V<sub>3</sub>Ti<sub>2</sub>CN<sub>4</sub> (space group P-6m2, hexagonal) / r2SCAN meta-GGA (remark: without LO-TO splitting) / top zone-centre optical mode 659 cm⁻¹
ordered In<sub>0.5</sub>Ga<sub>0.5</sub>P<sub>0.25</sub>As<sub>0.75</sub> (space group R3m, rhombohedral) / DFT (PBEsol) (remark: without LO-TO splitting) / top zone-centre optical mode 318 cm⁻¹
ordered CeMnSi<sub>0.25</sub>Ge<sub>0.75</sub> (space group I4mm, tetragonal), under 15 GPa pressure / DFT (PBEsol) (remark: without LO-TO splitting) / top zone-centre optical mode 409 cm⁻¹
ordered Si<sub>0.5</sub>Ge<sub>0.5</sub> (space group P-6m2, hexagonal) / GFN1-xTB (tight binding) (remark: without LO-TO splitting) / top zone-centre optical mode 371 cm⁻¹ [experiment: Si0.5Ge0.5 (diamond-type random alloy, Fd-3m): highest zone-centre phonon 490 cm⁻¹ (film, 300 K, Raman scattering)]
wurtzite aluminum arsenide (space group P6<sub>3</sub>mc, hexagonal), -1.2% [0001] uniaxial strain / DFT (PBEsol) (remark: without LO-TO splitting) / top zone-centre optical mode 362 cm⁻¹ [experiment: unstrained AlAs (zinc blende, F-43m): highest zone-centre phonon 363 cm⁻¹ (Raman)]
AlNi<sub>2</sub>NaSe<sub>4</sub> (space group I-42m, tetragonal) / DFT (PBEsol) (remark: without LO-TO splitting) / top zone-centre optical mode 346 cm⁻¹
Ga<sub>2</sub>GeS<sub>4</sub> (space group Cccm, orthorhombic) / r2SCAN meta-GGA (remark: has imaginary modes; without LO-TO splitting) / top zone-centre optical mode 413 cm⁻¹
Ga<sub>2</sub>AlAu<sub>3</sub>O<sub>6</sub> (space group C2/m, monoclinic), fixed Ag<sub>3</sub>AlGa<sub>2</sub>O<sub>6</sub> cell / MACE-MPA-0 (machine-learned potential) (remark: without LO-TO splitting) / top zone-centre optical mode 565 cm⁻¹
GaAuMg<sub>4</sub> (space group I422, tetragonal), fixed Mg<sub>4</sub>CuGa cell / DFT (PBEsol) (remark: without LO-TO splitting) / top zone-centre optical mode 279 cm⁻¹
HfSnS3 (space group Pnma) / r²SCAN+rVV10 (remark: without LO-TO splitting) / top zone-centre optical mode 336 cm⁻¹
HgMg<sub>2</sub>SeTe<sub>2</sub> (space group Cm, monoclinic) / MACE-MPA-0 (machine-learned potential) (remark: without LO-TO splitting) / top zone-centre optical mode 255 cm⁻¹
ordered Ta<sub>0.5</sub>Nb<sub>0.5</sub>OBr<sub>2</sub>I (space group Cm, monoclinic), under uniaxial strain of +1.6% in the [001] direction, other dimensions fixed / SevenNet-0+D3(BJ) (machine-learned potential) (remark: without LO-TO splitting) / top zone-centre optical mode 326 cm⁻¹
CoLi<sub>4</sub>H<sub>6</sub> (space group P4/mnc, tetragonal) / r2SCAN meta-GGA (remark: has imaginary modes; without LO-TO splitting) / top zone-centre optical mode 1562 cm⁻¹
Ru<sub>4</sub>BiY<sub>3</sub>O<sub>14</sub> (space group R-3m, rhombohedral) / PBEsol+U (remark: without LO-TO splitting) / top zone-centre optical mode 706 cm⁻¹
CoNi<sub>3</sub>F<sub>8</sub> (space group C222, orthorhombic) / r²SCAN+U (remark: without LO-TO splitting) / top zone-centre optical mode 491 cm⁻¹
yttrium palladium borocarbide (YPd<sub>2</sub>B<sub>2</sub>C) (space group I4/mmm, tetragonal) / r2SCAN meta-GGA (remark: without LO-TO splitting) / top zone-centre optical mode 1359 cm⁻¹